DFT results

| Crystal | Space group | System | Method | Remark | Result | measured |
|---|---|---|---|---|---|---|
| Cd₄Hg₂S₃TeSe₂ | Cm, #8 | -1.2% biaxial strain parallel to (001) | PBEsol | - | average volume per atom 27.1 Å³/atom | - |
| ZrRuCoAl intermetallic | F-43m, #216 | - | r2SCAN | - | minimum optical phonon frequency ω_min at the Γ point (imaginary modes negative) 226.4 cm⁻¹ | - |
| C₆H₁₀Br₂Cl₂CuN₈ | P2₁/c, #14 | - | r2SCAN+rVV10 | - | magnetic moment 0.03 Bohr magnetons per atom | - |
| Nb₆W₅Al intermetallic | Immm, #71 | - | r2SCAN | - | elastic constant C44 79.6 GPa; elastic constant C55 94.1 GPa; elastic constant C66 79.6 GPa | - |
| Cs₃ReF₈ (cesium rhenium fluoride) | P6₃mc, #186 | - | r2SCAN | - | cesium 5p occupation number per atom 5.9; centroid of the occupied Cs 5p PDOS (E_VBM = 0) -6.76 eV; rhenium 5d occupation number per atom 4.0; centroid of the occupied Re 5d PDOS (E_VBM = 0) -4.82 eV; fluorine 2p occupation number per atom 5.6; centroid of the occupied F 2p PDOS (E_VBM = 0) -4.31 eV | - |
| Al₁₁O₁₅N | P1, #1 | - | r2SCAN | - | magnetic moment 0.00 Bohr magnetons per atom | - |
| TbPtIn intermetallic | P-62m, #189 | - | r2SCAN | - | TCR at 300 K 0.34 % per K; specific electrical resistance at 77 K 10 micro-ohm cm; 300 K resistivity of a 8 nm line along the most conductive of the three axes 35 micro-ohm cm; 300 K current-weighted mean free path of conduction electrons 4.4 nm; Drude relaxation time at 300 K 6.8 fs; κ_el at 300 K from the Wiedemann–Franz relation 15 W/m·K | - |
| C₃H₇ClFN | P2₁/c, #14 | - | r2SCAN+rVV10 shifted to the HSE06 gap | - | direct-transition absorption onset at α = 1 × 10⁴ cm⁻¹ 6.97 eV; computed absorption edge offset above E_g 0.03 eV; direct-transition absorption onset at α = 10 × 10⁴ cm⁻¹ 7.20 eV; α at 589 nm (direct transitions only) 0.00 per μm; ideal solar cell efficiency for a 0.5 μm thick absorber with direct absorption only 0.0 % | - |
| K4NiPd3O8 | C2/m | - | r2SCAN+U shifted to the HSE06 gap | - | computed absorption edge offset above E_g 0.50 eV; α at 589 nm (direct transitions only) 5.2 per μm; ideal solar cell efficiency for a 0.5 μm thick absorber with direct absorption only 16.0 % | - |
| Ag₆Zn₂Ga₃ intermetallic | R-3m, #166 | - | r2SCAN | - | worst-axis ρ_0λ 12.1 ×10⁻¹⁶ Ω m² | - |
| Mn₃VS₄ (manganese vanadium sulfide) | R-3m, #166 | - | r2SCAN+rVV10 | - | mass density 4.27 g/cm³; energy above the convex hull of competing phases 35 meV/atom; atomization energy per atom 4.58 eV atom⁻¹ | - |
| TaMnCu₆ intermetallic | P4/mmm, #123 | - | rVV10 | - | E_form 0.19 eV atom⁻¹ | - |
| Co₃NiSi₄ (cobalt nickel silicide) | R3, #146 | - | r2SCAN | - | Co 3d partial density of states at the Fermi level per eV per Co atom 0.65; Ni 3d partial density of states at the Fermi level per eV per Ni atom 0.37; Si 3p partial density of states at the Fermi level per eV per Si atom 0.17 | - |
| Mg₄PtSn₃ intermetallic | P4/mmm, #123 | - | r2SCAN | - | plasma frequency 7.89 eV; root-mean-square Fermi velocity 11.7 ×10⁵ m/s; interconnect figure of merit ρλ 10.0 ×10⁻¹⁶ Ω m²; minimum plasma energy ħω_p 5.29 eV; maximum plasma energy ħω_p 8.91 eV; best-axis ρλ 8.31 ×10⁻¹⁶ Ω m² | - |
| MnRhGe | Ima2 | - | r2SCAN | - | average volume per atom 14.7 Å³/atom | volume = 14.71 Å³/atom (diffraction) |
| monoclinic CuAl (001) on a tetragonal AlInP₂ (100) [zincblende (110)] substrate | - | - | r2SCAN+rVV10 | - | shortest interatomic distance across the interface 2.27 Å; interface dipole barrier -0.06 eV | - |
| LiSO₃F | C2/m, #12 | - | r2SCAN+rVV10 shifted to the HSE06 gap | - | direct-transition absorption onset at α = 1 × 10⁴ cm⁻¹ 9.24 eV; computed absorption edge offset above E_g 1.06 eV; direct-transition absorption onset at α = 10 × 10⁴ cm⁻¹ 9.87 eV; α at 589 nm (direct transitions only) 0.00 per μm; ideal solar cell efficiency for a 0.5 μm thick absorber with direct absorption only 0.0 % | - |
| Hf2AsSe6 | C2/m | - | r2SCAN+rVV10 | - | vertical distance between the top and bottom atoms of a layer 3.22 Å; interlayer d-spacing of the bulk 6.27 Å; minimum interatomic separation between neighbouring layers 3.69 Å | - |
| Cu₃POSe₃ | Cm, #8 | - | r2SCAN | - | total (electronic + ionic) dielectric constant 12.0 | - |
| CuMoSbO₆ | P4₂nm, #102 | - | r2SCAN+U | has imaginary modes; without LO-TO splitting | highest-frequency Γ mode without LO–TO splitting 820 cm⁻¹ | - |
| Cs₃CuWSeS₄ | P2₁/m, #11 | - | r2SCAN+rVV10 | - | bulk modulus 14 GPa | - |
| β-NaFeO2-type MgSiN₂ | - | - | HSE06 | - | computed E_gap 5.60 eV | band gap = 5.6 eV (wurtzite-type superstructure, orthorhombic, powder, X-ray absorption and emission spectroscopy) |
| La₃NbO₇ (lanthanum niobium oxide) | Cmcm, #63 | hole carriers | r2SCAN+SOC | - | 900 K Seebeck coefficient when doped to 1e+18 carriers per cubic centimeter 763 μV/K; 900 K Seebeck coefficient when doped to 1e+19 carriers per cubic centimeter 565 μV/K; 900 K Seebeck coefficient when doped to 1e+20 carriers per cubic centimeter 368 μV/K; 900 K Seebeck coefficient when doped to 1e+21 carriers per cubic centimeter 177 μV/K | - |
| stannite Cu₂HgSiTe₄ | - | - | r2SCAN+rVV10 | - | F_vib including zero-point energy at 50 K 24 meV/atom; F_vib including zero-point energy at 100 K 17 meV/atom; F_vib including zero-point energy at 200 K -10 meV/atom; F_vib including zero-point energy at 298 K -47 meV/atom; F_vib including zero-point energy at 600 K -207 meV/atom; F_vib including zero-point energy at 1000 K -478 meV/atom | - |
| BaAu₂In intermetallic | R-3m, #166 | - | PBEsol | doubtful | Drude plasma energy ħω_p along the c axis 3.228 eV; (ρλ)_c 26.52 10⁻¹⁶ Ω m² | - |
| LiAl2Ge2 | P-4m2 | - | a learned potential, on a structure that the potential relaxed and DFT didn't | - | V_MLIP (MLIP-relaxed geometry, not DFT-relaxed) 20.22 Å³/atom; ΔE_f with both energy and relaxation from an ML potential instead of DFT -0.098 eV atom⁻¹; MLIP energy above competing phases (MLIP-relaxed structure, no DFT relaxation) 107 meV/atom | - |
| YRh₂PdB (yttrium rhodium palladium boride) | P4/mmm, #123 | - | r2SCAN | - | zz component of the Y electric-field-gradient tensor in its principal axis system -1.22 ×10²¹ V/m²; quadrupole asymmetry parameter for yttrium 0.00; zz component of the Rh electric-field-gradient tensor in its principal axis system 4.39 ×10²¹ V/m²; quadrupole asymmetry parameter for rhodium 0.52; zz component of the Pd electric-field-gradient tensor in its principal axis system -5.36 ×10²¹ V/m²; quadrupole asymmetry parameter for palladium 0.00 | - |
| Cs₃RbCu₂AsP | Pm, #6 | - | vdW-DF3-opt1 | - | E_form -0.38 eV atom⁻¹ | - |
| Au₂(SeO₃)₂(SeO₄) | Cmc2₁, #36 | - | r2SCAN+rVV10 | - | elastic constant C11 72.6 GPa; elastic constant C12 -2.7 GPa; elastic constant C13 22.7 GPa; elastic constant C22 255 GPa; elastic constant C23 20.8 GPa; elastic constant C33 44.8 GPa | - |
| ScAuGa2 | P4/mmm | - | r2SCAN | - | perceptual lightness L* 81; CIELAB a* 0.00; b* value -3; C* (CIELAB color) 3 | - |
| Cu₃Al intermetallic | P6₃/mmc, #194 | - | vdW-DF3-opt2 | - | near-Fermi-level density of states (DOS, window half-width ≈ 0.4 eV) 0.306 states/eV per atom | - |
| Co₃Ni intermetallic | Pm-3m, #221 | pressure: 4.5 GPa | PBEsol | - | minimum optical phonon frequency ω_min at the Γ point (imaginary modes negative) 191.9 cm⁻¹ | - |